compound, space group, case, method, remark, result, measured
tetragonal PdIn3, No. 82, -, DFT (r2SCAN), -, volume per atom 21.6 Å3/atom, -
cubic ZrRhIrZn, No. 216, -, DFT (r2SCAN), "metallic, and in good metals electrons carry most of the heat", Pugh ratio (K/G) 2.62; longitudinal sound velocity 5.06 km/s; transverse acoustic velocity 2.54 km/s; average elastic wave velocity vm 2.85 km/s; TD 341 K; minimum phonon thermal conductivity 0.91 W m-1 K-1, -
rhombohedral Sc4PdNi2Cu, No. 166, +1.5% [0001]/[1-100] shear strain, PET-OMAD-S (machine-learned potential), without LO-TO splitting, highest Γ-point phonon frequency 262 cm⁻¹, -
amorphous Se55Ge36Si9, -, -, hybrid DFT (HSE06), a learned potential made the glass, calculated E_gap (excl. tail states) 2.142 eV, -
rhombohedral KNiP3O9, No. 146, at 600 kelvin, r2SCAN+U, -, phonon thermal conductivity in the a direction inside one 100 nm grain 1.2 W m-1 K-1; phonon thermal conductivity in the b direction inside one 100 nm grain 1.2 W m-1 K-1; lattice thermal conductivity κL of an individual 100 nm crystallite along the c axis 2.5 W m-1 K-1, -
cubic Ta5AuS, No. 216, -, DFT (r2SCAN), -, C11 321 GPa; C12 138 GPa; C44 76.1 GPa, -
cubic UPb3, No. 221, -, DFT (r2SCAN), -, largest magnetic moment from the spin density integrated over an atomic sphere 2.77 μB, "ordered moment = 1.7 μB (polycrystal, for U, 4.2 K, powder neutron diffraction)"
orthorhombic MoCoNi6, No. 38, -, DFT (r2SCAN), -, nearest-neighbour bond length d(Co–Ni) 2.46 angstrom; Ni–Ni nearest-neighbor distance 2.48 angstrom; nearest-neighbour bond length d(Mo–Ni) 2.49 angstrom, -
InPS4(100) [I-4] covered by Bi2Se3(0001) [R-3m], -, -, r2SCAN+rVV10 with HSE06 band edges, -, VBO (film − the substrate) 1.52 eV; CBO (film − the substrate) -1.73 eV, -
monoclinic BS2, No. 14, "P at the S position, reduced coordinates (0.39, 0.74, 0.78), position 4e", r2SCAN+rVV10 with HSE06 band edges, -, emission linewidth at 300 K for hole capture by the -1 charge state 0.28 eV, -
monoclinic Ba2Y2O5, No. 12, -1.5% uniaxial strain parallel to [100], DFT (r2SCAN), -, calculated band gap 3.28 eV, -
CdI2-type SiS2, No. 164, -, G0W0@r2SCAN, -, "calculated minimum direct gap minus fundamental gap from G0W0, excluding exciton binding 0.64 eV", -